DFT results

hybrid DFT (HSE06) gives C$_{17}$H$_{13}$ClFNO$_3$ (P$\bar{1}$) a computed bandgap energy of 2.89 eV.
DFT (r2SCAN) predicts that LuTaS$_4$ (C2/c) (+1.5% uniaxial deformation along [001]) has a computed bandgap energy of 0.84 eV.
hybrid DFT (HSE06) gives K$_3$LuBr$_6$ (C2/m) (using the K$_3$LaBr$_6$ cell parameters) a computed bandgap energy of 5.31 eV.
DFT (PBEsol) gives GaAl$_2$As$_2$Sb (Imm2) a computed bandgap energy of 0.98 eV.
BEEF-vdW predicts that Na$_2$CdCl$_4$ (Cmmm) has a computed bandgap energy of 3.83 eV.
DFT (PBEsol) predicts that Mg3Ge2CN6 (C2/m) has a computed bandgap energy of 1.61 eV.
DFT (r2SCAN) gives TeS2 (R-3m) (-3% biaxial strain in the (0001) plane, other dimensions held) a computed bandgap energy of 0.74 eV.
hybrid DFT (HSE06) gives SiSeS (Cmmm) a computed bandgap energy of 3.04 eV.
hybrid DFT (HSE06) predicts that a (110) slab of Pb$_6$S$_5$ (C2/m) (slab thickness = 11.8 Å) has a computed bandgap energy of 0.00 eV.
As measured, Sn2Nb2O7 (Fd-3m) has a band gap of 2.22 eV (pyrochlore, cubic, powder, UV-vis diffuse reflectance). hybrid DFT (HSE06) predicts that Sn$_2$Nb$_2$O$_7$ pyrochlore has a computed bandgap energy of 1.57 eV.
hybrid DFT (HSE06) predicts that HfIr$_2$Ga (I4/mmm) has a computed bandgap energy of 0.00 eV.
DFT (r2SCAN) predicts that LiBeAsO$_4$ (R3) has a computed bandgap energy of 5.11 eV.
DFT (r2SCAN) gives Ba2Mg12Ag5 (R-3m) a computed bandgap energy of 0.00 eV.
hybrid DFT (HSE06) predicts that CsNaGeF$_6$ (Pbcm) has a computed bandgap energy of 8.48 eV.
hybrid DFT (HSE06) gives Ba$_3$Ag$_2$Te$_4$ (C2/m) a computed bandgap energy of 2.03 eV.
HSE12s predicts that NiCu$_6$ (P$\bar{1}$) has a computed bandgap energy of 0.00 eV.
Experimentally, In3AlP4 (alloy, P63mc) has a band gap of 2.05 eV (nanostructure, 300 K, cathodoluminescence). r2SCAN+SOC gives In$_3$AlP$_4$ (R3m) a computed bandgap energy of 1.46 eV.
r2SCAN+SOC gives the (100) surface of Ti5Pd (Cmmm) (4.4 Å film) a computed bandgap energy of 0.00 eV.
hybrid DFT (HSE06) predicts that PbZn$_3$SSe$_3$ (Pmm2) has a computed bandgap energy of 1.38 eV.
hybrid DFT (HSE06) predicts that Ag$_9$Al$_5$Si (R3) has a computed bandgap energy of 0.00 eV.
DFT (LDA) gives Cu2CdPbS2Se2 (C2) a computed bandgap energy of 0.00 eV.
r2SCAN+rVV10 gives CsPuCl$_4$ (P2$_1$/c) a computed bandgap energy of 0.92 eV.
LAK predicts that SrSn$_4$Se$_5$ (Immm) (-3% uniaxial deformation along [010]) has a computed bandgap energy of 0.39 eV.
As measured, SrPd2P2 (I4/mmm) has a band gap of 0 eV (a metal, no gap). hybrid DFT (HSE06) gives SrPd2P2 (I4/mmm) a computed bandgap energy of 0.00 eV.